Calculated properties

We ran DFT-LDA on Mo₅Nb₂Ti (space group I4/mmm, No. 139) and found that its density of states within about 0.4 eV of the Fermi energy is 0.808 states/eV per atom.
When PbK₂I₄ (space group Cmmm, No. 65) is calculated with HSEsol, the calculated bandgap energy is 3.58 eV.
We ran r²SCAN+U on FrCoTaO2F4 (space group C2) and found that its Co 3d orbital occupancy per atom is 7.1, its DOS-weighted average of E − E_VBM over occupied Co 3d states is -2.19 eV, its Ta 5d orbital occupancy per atom is 2.3, its DOS-weighted average of E − E_VBM over occupied Ta 5d states is -4.61 eV, its O 2p orbital occupancy per atom is 4.9 and its DOS-weighted average of E − E_VBM over occupied O 2p states is -2.77 eV.
When a Ba₃V₂O₈(01-12)/BiScO₃(010) junction is calculated with r²SCAN+rVV10, the shortest nearest-neighbor distance across the interface is 2.15 angstrom.
When MnGe₂Cl₆ (space group C2/m, No. 12) is calculated with r²SCAN+U+rVV10, the E_form is -1.10 eV per atom.
We ran r²SCAN on Ru₂Fe₃V₄ (space group P-3m1, No. 164) and found that its Curie point temperature is 633 K, its mean-field critical temperature is 1130 K and its asymptotic Curie temperature is 654 K.
We ran r²SCAN on Hf₄C₂N (space group C2/m, No. 12) and found that its E_form is -1.16 eV per atom.
When tetragonal thallium indium diselenide (space group I4/mcm, No. 140) is calculated with AM05, the elastic constant C33 is 73.3 GPa, the elastic constant C44 is 11.0 GPa and the elastic constant C66 is 10.2 GPa. Measurements on it find a C33 of 83.54 GPa (single crystal, ultrasonic pulse-echo overlap), a C44 of 11.88 GPa (single crystal, ultrasonic pulse-echo overlap) and a C66 of 11.24 GPa (single crystal, ultrasonic pulse-echo overlap).
We ran r²SCAN on ZnMg₃Sr (space group P2₁/m, No. 11) and found that its imaginary dielectric function ε_2 (interband only) at 3 eV is 5.9 and its imaginary dielectric function ε_2 (interband only) at 5 eV is 1.5.
When YPtP (space group P-6m2) is calculated with r²SCAN, the square root of the c-axis mean-square displacement (MSD) of Y at 298 K is 0.076 angstrom, the √⟨u_⊥c²⟩ of Y at 298 K is 0.082 angstrom, the square root of the c-axis mean-square displacement (MSD) of Pt at 298 K is 0.092 angstrom, the √⟨u_⊥c²⟩ of Pt at 298 K is 0.072 angstrom, the square root of the c-axis mean-square displacement (MSD) of P at 298 K is 0.104 angstrom and the √⟨u_⊥c²⟩ of P at 298 K is 0.071 angstrom.
We ran r²SCAN on InPd₄Mg₃ (space group I4/mmm, No. 139) and found that its Fermi-level DOS projected onto Pd 4d orbitals (per eV per Pd atom) is 0.23, its Fermi-level DOS projected onto In 5s orbitals (per eV per In atom) is 0.094 and its Fermi-level DOS projected onto In 5p orbitals (per eV per In atom) is 0.63.
When Sr2LaAlO5 (space group Pbcm) is calculated with r²SCAN+U, at the ground state's structure, the estimated energy separation from the Ce³⁺ 5d state to the conduction band minimum is 0.60 eV.
We ran r²SCAN with HSE06 band edges on the Hf(Y) defect in Hf₂Y₂O₅Se₂ (space group I4/mmm, No. 139) (remark: further charges may be stable) and found that its E(0/+) - E_VBM is 2.49 eV.
We ran r²SCAN on GaZnPtIr (space group Pmmm, No. 47) and found that its average Ir Bader charge is -0.73 e, its average Pt Bader charge is -0.79 e, its average Zn Bader charge is 0.68 e and its average Ga Bader charge is 0.84 e.
When Au₆Nb₂Hf (space group R-3m, No. 166) is calculated with r²SCAN, the ρ × λ (worst axis) is 29.5 ×10⁻¹⁶ Ω m².
We ran r²SCAN with HSE06 band edges on the C(O) defect in triclinic tungsten(VI) oxide (2i site at (0.22, 0.03, 1.01)) (remark: further charges may be stable) and found that its E(0/+) - E_VBM is 2.96 eV and its donor ionization energy (0/+) is 0.01 eV.
We ran HSE on SnZrO₄ (space group Cmmm, No. 65) (temperature: 300) and found that its lattice thermal conductivity along the most conductive direction at 300 K from the Boltzmann transport equation with HSE06 is 40.67 W/m-K, its mean phonon thermal conductivity κ_ph at 300 K for isotopically pure material (Boltzmann transport, HSE06) is 31.04 W/m-K, its τ_4ph⁻¹/τ_tot⁻¹ for heat-carrying phonons at T = 300 K (HSE06, Boltzmann equation) is 3.5 %, its HSE06 BTE mean free path Λ_50 at 50% thermal conductivity accumulation at 300 K is 63.4 nm, its lattice thermal conductivity along the a axis at 300 K from the Boltzmann transport equation with HSE06 is 25.53 W/m-K and its bb component of the lattice thermal conductivity tensor at 300 K (BTE with HSE06 force constants) is 24.27 W/m-K.
We ran r²SCAN on Sc2Mg2Pd (space group I4/mmm) and found that its Fermi-level DOS projected onto Sc 3d orbitals (per eV per Sc atom) is 0.67 and its Fermi-level DOS projected onto Pd 4d orbitals (per eV per Pd atom) is 0.17.
When electron transport in rosiaite-type calcium metaantimonate is calculated with HSE06 + spin-orbit coupling, the 300 K Seebeck coefficient when doped to 1e+18 carriers per cubic centimeter is -379 uV/K, the 300 K Seebeck coefficient when doped to 1e+19 carriers per cubic centimeter is -191 uV/K and the 300 K Seebeck coefficient when doped to 1e+20 carriers per cubic centimeter is -58 uV/K.
We ran r²SCAN with HSE06 band edges on the Ge(Cu) defect in Cu₂BaGeS₄ (space group P3₁21, No. 152) and found that its unpaired electron count at charge +1 is 0.00, its unpaired electron count at charge 0 is 1 and its unpaired electron count at charge -1 is 0.00.
We ran r²SCAN+rVV10 on C₁₇H₁₄Cl₂O₃ (space group P-1, No. 2) and found that its ΔE_hull is 257 meV per atom, its cohesive energy is 5.02 eV per atom and its mass density is 1.57 g/cm3.
We ran r²SCAN+D3(BJ) on cadmium metaborate (space group I4/m, No. 87) and found that its calculated minimum direct energy gap is 4.238 eV.
When In₄PdZr₃ (space group P4/mmm, No. 123) is calculated with r²SCAN, the DOS(E_F) is 0.45 per eV per atom.
We ran r²SCAN on HgSrF₄ (space group P4/mmm, No. 123) and found that its effective mass of electrons is 0.54 m0.
We ran r²SCAN with HSE06 band edges on the V(F) defect in yttrium trifluoride (space group P-3c1, No. 165) (Wyckoff site 12g, x = 0.07, y = 0.37, z = 0.92) (remark: further charges may be stable) and found that its E(0/+) - E_VBM is 7.80 eV, its donor ionization energy (0/+) is 2.22 eV, its acceptor ionization energy (−/0) is 7.96 eV and its E_CBM - E(−/0) is 2.06 eV.
We ran r²SCAN on the (001) surface of TiSiSe (space group P4/nmm) and found that its E_surf is 0.09 J m⁻².
We ran r²SCAN on In₅CrY (space group P4/mmm, No. 123) and found that its E_form is -0.29 eV per atom.
We ran r²SCAN on Pb₂CuAs₂O₈ (space group C2/m, No. 12) and found that its separation of the two highest valence bands in the VBM spin channel is 0.28 eV.
We ran r²SCAN on WNi2Pt6 (space group C2/m) and found that its σ_abs/V for a small spherical nanoparticle in water at λ = 400–700 nm is 9.7 μm²/μm³ and its σ_abs/V for a small spherical nanoparticle in water at λ = 700–1350 nm is 2.6 μm²/μm³.
We ran r²SCAN+rVV10 shifted to the HSE06 gap on K₆Si₂OS₆ (space group P2₁/c, No. 14) and found that its zero-frequency electronic refractive index is 1.84, its ε_inf is 3.39, its n(589 nm) is 1.89, its long-wavelength refractive-index anisotropy is 0.106, its birefringence at 589 nm is 0.121 and its Abbe no. is 26.
We ran r²SCAN on Mg₂Si₂AsP₃ (space group C2, No. 5) and found that its calculated E_g (direct) is 1.57 eV.
When In3BN3P (space group P3m1) (-1% biaxial strain in the (11-20) plane) is calculated with HISS, the calculated bandgap energy is 0.78 eV.